We ran r²SCAN+D4 on PbFCl-type SrClF and found that its isotropic shear modulus is 28.4 GPa, its isotropic Young's modulus is 72.8 GPa, its isotropic Poisson's ratio is 0.282, its elastic constant C11 is 96.4 GPa, its elastic constant C12 is 29.5 GPa and its elastic constant C13 is 42.8 GPa. As measured, SrClF (P4/nmm) has a C11 of 93.8 GPa (ultrasonic and Brillouin scattering) and a C12 of 29.6 GPa (ultrasonic and Brillouin scattering).
When strontium ruthenium antimonide (SrRu2Sb2) (I4/mmm, #139) is calculated with r2SCAN meta-GGA, the interband ε2 (0.5 eV) is 11, the interband ε2 (0.75 eV) is 13, the interband ε2 (1 eV) is 17, the interband ε2 (1.25 eV) is 18, the interband ε2 (1.5 eV) is 19 and the interband ε2 (2 eV) is 16.
When Tl2Sr(SeO4)2 (R-3m) is calculated with r2SCAN meta-GGA, the field gradient Vzz (Tl) is -2.60 ×10²¹ V/m², the field gradient's asymmetry (Tl) is 0.00, the field gradient Vzz (Sr) is -8.59 ×10²¹ V/m², the field gradient's asymmetry (Sr) is 0.00, the quadrupole coupling size (Sr) is 63.3 MHz and the highest NQR line (Sr) is 10.6 MHz.
When cobalt manganese oxide (CoMnO4) (Pmc21, #26) is calculated with HSE06 hybrid DFT, the calculated band gap is 2.47 eV.
When hafnium niobium telluride (Hf2NbTe) (P4/mmm, #123) is calculated with r2SCAN meta-GGA, the states at the Fermi level per eV per atom of its element (Hf 5d) is 0.61, the states at the Fermi level per eV per atom of its element (Nb 4d) is 0.84, the states at the Fermi level per eV per atom of its element (Te 5s) is 0.057 and the states at the Fermi level per eV per atom of its element (Te 5p) is 0.097.
When SrHOBr (P63mc, #186) (keeping the SrHOCl lattice) is calculated with r2SCAN meta-GGA, the lowest optical phonon at the zone centre (negative if imaginary) is 44.54 cm⁻¹, the mean electronic relative permittivity is 2.971, the long-wavelength refractive index (mean over directions) is 1.724 and the birefringence (extraordinary less ordinary index) is -0.007.
When strontium vanadium oxide (SrV2O6) (C2/m, #12) is calculated with r2SCAN meta-GGA (remark: doubtful), the mean electron effective mass is 5.83 electron masses.
We ran r2SCAN meta-GGA on Sc4SbS2 (Cmcm) and found that its formation energy is -1.58 eV per atom.
We ran vdW-DF-cx on antifluorite K2Se (Fm-3m) and found that its volume is 37.4 Å³ per atom. In experiments on K2Se (Fm-3m), the volume is 37.69 Å³/atom (diffraction).
We ran r2SCAN meta-GGA on magnesium cobalt gallium oxide (MgCoGaO4) (Imma, #74) and found that its hole mass (harmonic mean over directions) is 2.742 m_e and its median energy of the optical transitions is 5.869 eV.
When YAu4In (P4/mmm) is calculated with r2SCAN meta-GGA, the permittivity at 633 nm (ε1) is -14 and the permittivity at 633 nm (ε2) is 12.
When TlTmSe2 (R-3m) (at 300 K) is calculated with r²SCAN+rVV10, the frequency below which heat is carried (50%) is 40 cm-1 and the frequency below which heat is carried (90%) is 145 cm-1.
When bismuth cobalt rhodium oxide (Bi2CoRhO6) (P21/c, #14) is calculated with r²SCAN+U, the net magnetic moment is 0.20 μB per atom.
We ran r²SCAN+rVV10 on Ca2YMgTe4 (P2/m) and found that its volume is 29.6 Å³ per atom.
We ran r²SCAN+U on strontium iron platinum oxide (Sr4FePtO8) (Cmmm, #65) and found that its sizes of spin moments (with spin-orbit coupling, Fe) is 3.72 μB, its sizes of spin moments (with spin-orbit coupling, Pt) is 0.19 μB and its net spin moment (with spin-orbit coupling) is 4.78 μB per formula unit.
We ran r2SCAN meta-GGA on magnesium ruthenium oxide (MgRu2O6) (P321, #150) and found that its mean Bader charge (Mg) is 1.76 e, its mean Bader charge (Ru) is 2.14 e and its mean Bader charge (O) is -1.00 e.
We ran r2SCAN meta-GGA on ScNi5Ge2 (Immm) and found that its reflectance (450 nm) is 50 %, its reflectance (550 nm) is 54 %, its reflectance (633 nm) is 61 % and its reflectance (650 nm) is 63 %.
When interstitial Cl in MgBeSn2As4 (I-4) is calculated with the study of a defect (r²SCAN+rVV10, against HSE06's band edges), the defect's formation energy in mid-gap, under the growth that favours it is 3.28 eV and the interstitial's formation energy in mid-gap, from its element is 0.63 eV.
We ran r2SCAN meta-GGA on MgGeP2 (P-4m2, #115) (uniaxial strain ∥ [100]: -1.5%) and found that its lattice constant c is 5.955 Å, its density is 3.041 g/cm³, its mean distance to the nearest neighbour is 2.384 Å, its shortest distance from Mg to its first shell of neighbours is 2.492 Å, its longest distance from Mg to its first shell of neighbours is 2.497 Å and its mean transverse strain is 0.294 %. In the lab, unstrained MgGeP2 (sphalerite, F-43m) shows a density of 2.92 g/cm³ (298 K, X-ray).
We ran r2SCAN meta-GGA on molybdenum aluminum germanide (Mo3Al4Ge2) (C2, #5) and found that its volume is 15.0 Å³ per atom.
We ran r2SCAN meta-GGA on ZrNiAl-type YbPdSn and found that its electrons per atom (filled shells, Yb 5d) is 1.9, its band centre from the Fermi level (filled shells, Yb 5d) is -3.33 eV, its electrons per atom (filled shells, Yb 4f) is 13.7, its band centre from the Fermi level (filled shells, Yb 4f) is -0.30 eV, its electrons per atom (filled shells, Pd 4d) is 9.3 and its band centre from the Fermi level (filled shells, Pd 4d) is -3.39 eV.
We ran r2SCAN meta-GGA on a nearest-neighbor C_N–S_N pair in wurtzite AlN and found that its transition level above valence band (+2/+1) is -0.22 eV and its transition level above valence band (+1/0) is 0.87 eV.
When langasite-type Sr3Fe3SbSi2O14 is calculated with r²SCAN+U, the mean electron effective mass is 8.40 electron masses.
When sodium lithium tantalum oxide (NaLiTa2O6) (R3, #146) (2/2 SL) is calculated with HSE06 hybrid DFT, the volume is 11.3 Å³ per atom.
We ran HSE06 with spin–orbit coupling on the interface of GaP0.125As0.875 with AlP0.3125As0.6875, pseudomorphic on GaAs(001) and found that its electron barrier from the first layer into the second is -0.129 eV, its hole barrier from the first layer into the second is 0.658 eV, its calculated first layer's gap is 1.401 eV and its calculated second layer's gap is 1.930 eV.
When a small electron polaron in radium indium oxide (Ra2In2O5) (Ima2, #46) is calculated with r2SCAN meta-GGA (remark: no self-trapped carrier was found), the trapping energy is 0.00 eV.
We ran r²SCAN+rVV10 shifted to the HSE06 gap on C12H23NO6 (P1, #1) and found that its refractive index at long wavelengths is 1.55, its electronic permittivity is 2.40, its refractive index at 589 nm is 1.56, its birefringence at long wavelengths is 0.069, its birefringence at 589 nm is 0.073 and its Abbe number is 66.
When a nearest-neighbor O_C–P_C pair in cubic diamond (C) is calculated with HSE06 hybrid DFT, the transition level above valence band (+2/+1) is 0.63 eV, the transition level below conduction band (+2/+1) is 4.67 eV, the transition level above valence band (+1/0) is 2.15 eV, the transition level below conduction band (+1/0) is 3.16 eV, the transition level above valence band (0/-1) is 2.63 eV and the transition level below conduction band (0/-1) is 2.68 eV.
When Bi2O3–Nb2O5–Ta2O5–TiO2 glass (65.4 mol% Bi2O3, 13.1 mol% Nb2O5, 8.4 mol% Ta2O5, 13.1 mol% TiO2) is calculated with r²SCAN+rVV10 (remark: a learned potential made the glass), the harmonic heat capacity (100 K) is 0.140 J/(g K), the harmonic heat capacity (150 K) is 0.189 J/(g K), the harmonic heat capacity (200 K) is 0.225 J/(g K), the harmonic heat capacity (250 K) is 0.251 J/(g K), the harmonic heat capacity (300 K) is 0.269 J/(g K) and the harmonic heat capacity (400 K) is 0.292 J/(g K).
When Imma NiFe2O4(100) [spinel (110)] covered by Im-3m Nb(110) is calculated with r²SCAN+rVV10, the shortest distance across is 2.07 Å and the interface dipole is -0.595 eV.
When CsPd2F5 (Imma) is calculated with r2SCAN meta-GGA, the rms displacement along one axis at 298 K (Cs) is 0.155 Å, the rms displacement along one axis at 298 K (Pd) is 0.108 Å and the rms displacement along one axis at 298 K (F) is 0.151 Å.
When PrMo2Si2C (P4/mmm, #123) ((001) biaxial strain, ε_∥ = -2.25%, ε_⊥ = 0) is calculated with WC, the density of states within about 0.2 eV of the Fermi level is 0.519 states/eV per atom.